Simulation summary

1. MgTe (space group Fm-3m): HSEsol average volume per atom 25.6 A^3/atom; vs measured: MgTe (P63mc): volume = 32.42 Å³/atom (diffraction)
2. BaAg2SiSeS3 (space group Cm): r²SCAN average volume per atom 23.9 A^3/atom
3. Ba4SrHf5O15 (space group R-3m): r²SCAN average volume per atom 14.5 A^3/atom
4. Y3LuB4 (space group Cm): HSE average volume per atom 18.0 A^3/atom
5. HfSnO4 (space group P21/c): r²SCAN average volume per atom 12.4 A^3/atom
6. CsNaLaRuO6 (space group F-43m): SevenNet-l3i5 (machine-learned potential) average volume per atom 16.2 A^3/atom
7. YHf3N4 (space group P63/mmc): HSE average volume per atom 12.2 A^3/atom
8. YInN2 (space group Pna21): r²SCAN average volume per atom 16.7 A^3/atom
9. face-centered cubic V: LDA average volume per atom 13.0 A^3/atom; vs measured: V (Im-3m): volume = 13.83 Å³/atom (298 K, diffraction)
10. Sc3Ti5N8 (space group R-3m): r²SCAN average volume per atom 10.1 A^3/atom
11. Ru4Cu3NiP4 (space group P-43m): GGA-PBEsol average volume per atom 13.0 A^3/atom
12. hexagonal tungsten bronze-type AlF3: r²SCAN average volume per atom 12.2 A^3/atom; vs measured: volume = 12.36 Å³/atom (diffraction)
13. InGe3N3 (space group P21/m): r²SCAN average volume per atom 15.4 A^3/atom
14. La3Pd2Tl3 (space group P-62m): r2SCAN+rVV10 average volume per atom 26.5 A^3/atom
15. Ba2Cu2CoO2Se2 (space group I4/mmm): r²SCAN (remark: doubtful) average volume per atom 18.4 A^3/atom
16. MgZrN2 (space group R-3m), at a pressure of 5 GPa: vdW-DF-C09 average volume per atom 11.2 A^3/atom
17. GdSn3 (space group Pm-3m): r²SCAN average volume per atom 26.0 A^3/atom; vs measured: volume = 25.46 Å³/atom (diffraction)
18. Cu2GeS3 (space group Cm), Imm2 order: GGA-PBEsol average volume per atom 18.0 A^3/atom
19. KNbO3 (space group Amm2): HSE average volume per atom 13.0 A^3/atom; vs measured: volume = 12.94 Å³/atom (diffraction)
20. BaSc2Si3O10 (space group P21/m): r²SCAN average volume per atom 12.4 A^3/atom; vs measured: volume = 12.37 Å³/atom (diffraction)
21. Ta3V2CN4 (space group P3m1): SevenNet-l3i5 (machine-learned potential) average volume per atom 10.4 A^3/atom
22. YPd7Cu5 (space group Imm2): r²SCAN average volume per atom 14.6 A^3/atom
23. Ti2RhSi2 (space group P4/mbm): r²SCAN average volume per atom 14.5 A^3/atom
24. InB3P3As (space group Cm), at a pressure of 6 GPa: r²SCAN average volume per atom 14.7 A^3/atom
25. Hf3W4C7 (space group P63/mmc): r²SCAN average volume per atom 11.1 A^3/atom
26. LiSr2AgAs2 (space group P-6m2): AM05 average volume per atom 23.8 A^3/atom
27. W2B3 (space group Imm2), +0.5% biaxial strain in the (100) plane: GGA-PBEsol average volume per atom 9.7 A^3/atom
28. L12 TiPd3 (space group Pm-3m): r²SCAN average volume per atom 14.8 A^3/atom; vs measured: volume = 13.94 Å³/atom (diffraction)
29. TlBaO2Br (space group Cmcm): r²SCAN average volume per atom 22.2 A^3/atom
30. TiNb2CN2 (space group I4/mmm): HISS average volume per atom 10.4 A^3/atom
31. YTaO4 (space group I-4m2): GGA-PBEsol average volume per atom 14.6 A^3/atom; vs measured: YTaO4 (P2/c): volume = 12.21 Å³/atom (diffraction)
32. PdAl2 (space group Fm-3m), -0.5% (110) biaxial strain: MEAM (force field) average volume per atom 15.6 A^3/atom